Computed values

1. CuTaO3 (No. 62): DFT-r2SCAN energy above the hull (EAH) 102 meV/atom, E_coh per atom 6.29 eV/atom, ρ_calc 8.66 g/cm^3, E_form (SOC) -2.212 eV/atom
2. Gd2MoO6 (No. 142): DFT-r2SCAN first moment of the normalized gadolinium partial phonon density of states 136 cm^-1, first moment of the normalized molybdenum partial phonon density of states 275 cm^-1, first moment of the normalized oxygen partial phonon density of states 429 cm^-1
3. VSnPtSe6 (No. 8), spin-paired calculation: mBEEF (remark: doubtful: it includes the strain energy of another functional's geometry) energy relative to the ferromagnetically initialized configuration 599.0 meV per V atom
4. SrLa2Te4 (Imma): r²SCAN+rVV10 shifted to the HSE06 gap n (E ∥ a, λ = 589 nm) 3.05, nb(589 nm) 3.01, refractive index at 589 nm for light polarized along c 3.24
5. CsErZnSe3 (No. 63): revPBE unit-cell parameter a 4.208 Å, b-axis length 16.691 Å, unit-cell parameter c 11.061 Å [experiment: a = 4.117, b = 15.816, c = 10.857 Å (153 K, diffraction, on the paper's own axes)]
6. amorphous HfAl2O5, Sn on Hf's site, mean over sites: DFT-r2SCAN (remark: the same calculation in HSE06 failed its lab check; a learned potential made the glass) charge-state transition level (1+/0) referenced to the VBM 0.21 eV, charge-state transition level (0/1-) referenced to the VBM 3.46 eV, charge-state transition level (1-/2-) referenced to the VBM 2.80 eV, charge-state transition level (0/2-) referenced to the VBM 3.13 eV
7. KZn4P3 (No. 166): DFT-r2SCAN elastic shear modulus 36.0 GPa, elastic modulus 89.1 GPa, Poisson ratio 0.24, ρ_calc 4.10 g/cm^3, bulk modulus of elasticity 54.1 GPa, universal elastic anisotropy (AU) 0.64
8. C20H44Li2N4 (P-1): r²SCAN+rVV10 principal EFG component Vzz at the Li site 0.51 ×10²¹ V/m², EFG asymmetry parameter η at the Li site 0.51, magnitude of the Li quadrupole coupling constant 0.489 MHz, highest Li NQR frequency 0.255 MHz